GeAs (P3m1) by hybrid DFT (HSE06) -> theoretical energy band gap 0.00 eV; vs measured: GeAs (monoclinic layered, C2/m): band gap 0.8 eV (single crystal, 77 K, scanning tunnelling spectroscopy)
L21 InCu2Sc by DFT (PBE) -> volume per atom 16.6 Å^3/atom; vs measured: volume 16.09 Å³/atom (diffraction)
ScSbSe2Te (R3m), nanosheet, 1-layer-thick film by PET-OMAD-S+D3(BJ) (machine-learned potential) -> energy of cleavage 0.86 J/m^2
PtIrGd (P4122) by DFT (r2SCAN) -> E_form -0.98 eV atom⁻¹
AlWN2 (P3m1) by DFT (PBEsol) (remark: without LO-TO splitting) -> highest-frequency Γ mode without LO–TO splitting 769 cm⁻¹
Sn4Pb4S4Te3Se (R3m) by hybrid DFT (HSE06) (remark: doubtful: the step to a band edge, which was taken from another method's bands, may not hold here) -> theoretical energy band gap 0.00 eV
AuBi4Te5S3 (R3m) by DFT (r2SCAN) -> volume per atom 30.8 Å^3/atom
IrRu (P-3m1) by DFT (PBEsol) -> compression modulus 371 GPa
OsCa2H7 (Fmm2) by DFT (r2SCAN) -> theoretical density 4.44 g/cm3, E_coh per atom 3.32 eV atom⁻¹, N(EF) 0.274 per eV per atom
BePO3F (P21) by hybrid DFT (HSE06) -> theoretical min. direct gap 8.75 eV
β-tin (I41/amd), biaxial ε∥ = -1%, (001) plane by PBE+D3(BJ) -> mean density of states in a window of roughly ±0.2 eV centred on EF 0.462 states/eV per atom, average electron speed at the Fermi level 12.89 10⁵ m/s, strain energy 2.178 meV per atom, average in-plane normal stress (+ tensile, − compressive) -1.303 GPa
ordered Sn0.5Si0.5C (P-4m2) by DFT (PBEsol) -> modulus of rigidity (Hill average) 122.2 GPa, Young's modulus E in the Hill approximation 297.3 GPa, highest Gamma-point phonon wavenumber of the calculated cell 711.4 cm⁻¹, energy relative to the composition-weighted average of SiC and SnC in their F-43m forms 98.81 meV per atom, νH 0.216, longitudinal wave velocity of the polycrystalline aggregate 7.832 km s⁻¹
Rb2(BF4)(HF2) (R3m) by r2SCAN+rVV10 -> E_form -2.89 eV atom⁻¹
NaMnCrBr6 (P312) by r2SCAN+U+rVV10 -> net spin moment 0.89 μB per atom
Pd2BaSb2 (I4/mmm) by DFT (PBE) -> theoretical density 7.74 g/cm3, energy relative to competing phases 19 meV per atom, E_coh per atom 3.72 eV atom⁻¹, N(EF) 0.41 per eV per atom
LiCuO (F-43m) by DFT (r2SCAN) -> net spin moment 0.00 μB per atom
InGa2P3 (P3m1) by DFT (PBEsol) -> wavenumber of the lowest-lying optical phonon at the Brillouin zone centre (negative if imaginary) 56.33 cm⁻¹, average lattice thermal conductivity at 300 K 36.97 W m⁻¹ K⁻¹, κL perpendicular to c at 300 K 40.35 W m⁻¹ K⁻¹, κL along the c axis at 300 K 30.20 W m⁻¹ K⁻¹, direction-averaged lattice contribution to the thermal conductivity at 300 K with every element isotopically pure 38.41 W m⁻¹ K⁻¹
half-Heusler NiHfSi by vdW-DF-cx -> C44 92.70 GPa, νH 0.265, longitudinal wave velocity of the polycrystalline aggregate 5.582 km s⁻¹, transverse acoustic velocity vT in polycrystalline form 3.159 km s⁻¹, Debye temperature (elastic) 416.3 K
RhScLu2C4 (Immm) by DFT (r2SCAN) -> maximum phonon frequency ω_max at the Gamma point (no NAC) 1093 cm⁻¹, minimum optical vibrational frequency 126 cm⁻¹, RMS phonon frequency 440 cm⁻¹
Ni6MnCa2 (Imm2) by DFT (r2SCAN) -> volume per atom 14.1 Å^3/atom
Cu3Pd/Ir(111), 150 °C, 100 Pa by PBE -> minimum site-exchange energy with the second layer 0.83 eV, activation energy for O + H 0.89 eV, cleaning time (log10 of the value in seconds) -2.48
TaCsB2O6 (Pmn21) by hybrid DFT (HSE06) -> net spin moment 0.00 μB per atom
Pb2ScNbO6 (R3m) by r2SCAN+rVV10 -> theoretical density 7.91 g/cm3, energy relative to competing phases 4 meV per atom, E_coh per atom 6.00 eV atom⁻¹
TaO2F (P-4m2) by hybrid DFT (HSE06) -> theoretical min. direct gap 4.84 eV, theoretical density 6.51 g/cm3; vs measured: TaO2F (Pm-3m): optical gap 4.1 eV (powder, diffuse reflectance)